First-principles data

A neutral O vacancy (V_O) in triclinic Sr7LaFeNb15O48 (space group P1, triclinic) was studied in DFT-r2SCAN, where its change of the net moment by a vacancy equals 0.00 μB.
Within DFT-r2SCAN, orthorhombic La4As3O4 (space group Amm2, orthorhombic) (remark: metallic, and in good metals electrons carry most of the heat) is found to have a bulk over shear modulus of 1.91, a longitudinal sound speed of 4.56 km/s, a transverse sound speed of 2.53 km/s, a mean sound speed of 2.82 km/s, a Debye temperature of 302 K and a minimum lattice thermal conductivity of 0.69 W/(m K).
Within DFT-r2SCAN, PtSb on AlGaAs2(001) is found to have an interface energy of 0.56 J/m².
Within r2SCAN + spin-orbit coupling, monoclinic BaSrGaGeN (space group P2_1/m, monoclinic) (remark: The undoped crystal's own electrons and holes change the coefficient by 10 μV/K or more up to 10¹⁹ per cm³ at 300 K, up to 10²⁰ at 600 K and up to 10²⁰ at 900 K, and the second set's often at heavier doping and lower temperature too. Those values hang on the gap, and on giving electrons and holes the same relaxation time. r2SCAN usually makes a gap too narrow. HSE06 gives these bands a gap of 0.37 eV) is found to have a undoped conductivity over relaxation time (best conducting, 300 K) of 1.1 ×10¹⁸ per Ω m s, a undoped conductivity over relaxation time (best conducting, 600 K) of 7.4 ×10¹⁸ per Ω m s, a undoped conductivity over relaxation time (best conducting, 900 K) of 17 ×10¹⁸ per Ω m s, a undoped conductivity over relaxation time (second, 300 K) of 0.25 ×10¹⁸ per Ω m s, a undoped conductivity over relaxation time (second, 600 K) of 1.6 ×10¹⁸ per Ω m s and a undoped conductivity over relaxation time (second, 900 K) of 3.6 ×10¹⁸ per Ω m s.
Within r2SCAN+U, a random alloy of V0.875Ti0.125O2 (space group Pmma) (remark: The cell didn't keep the structure that is given, since the atoms of one kind of site moved 0.17 Å together, so its values are those of a distorted form) is found to have a formation energy of -2.56 eV/atom.
triclinic PtSi3As2 (space group P1, triclinic) was studied in DFT-r2SCAN, where its bulk modulus equals 117 GPa.
O-site N (N_O) in monoclinic AlVO4 (space group C2/m, monoclinic) (4i site at (0.14, 0, 0.01)) was studied in r2SCAN with HSE06 band edges (remark: further charges may be stable), where its transition level above valence band (+3/+2) equals 1.30 eV and its transition level below conduction band (+3/+2) equals 2.57 eV.
Sb-site Si paired with a Sb vacancy (Si_Sb–V_Sb) in GaSb was studied in DFT-HSE06 (remark: Si_Sb–v_Sb can rearrange into a lower defect), where its net spin moment (charge +2) equals 0 μB and its net spin moment (charge 0) equals 0 μB.
Y6AuAg5 (space group P2/m) was studied in SOGGA, where its density of states within about 0.4 eV of the Fermi level equals 0.772 states/eV per atom.
monoclinic LiBaAlF6 (space group P2_1/c, monoclinic) was studied in DFT-r2SCAN, where its theoretical least direct gap equals 8.52 eV.
Within HSE06+D3, CeNiC2 (space group Amm2) is found to have a lattice constant a of 3.809 Å, a lattice constant b of 4.491 Å and a lattice constant c of 6.044 Å. As measured, CeNiC2 (Amm2) has a = 3.875, b = 4.548, c = 6.16 Å (orthorhombic CeNiC2-type, 300 K, Amm2 setting, powder XRD, on the paper's own axes).
Within r2SCAN+rVV10 shifted to the HSE06 gap, Cs2LiBaBr5 (space group Cmc21) is found to have a refractive index at long wavelengths of 1.69, an electronic permittivity of 2.86, a refractive index at 589 nm of 1.72, a birefringence at long wavelengths of 0.017, a birefringence at 589 nm of 0.019 and a Abbe number of 38.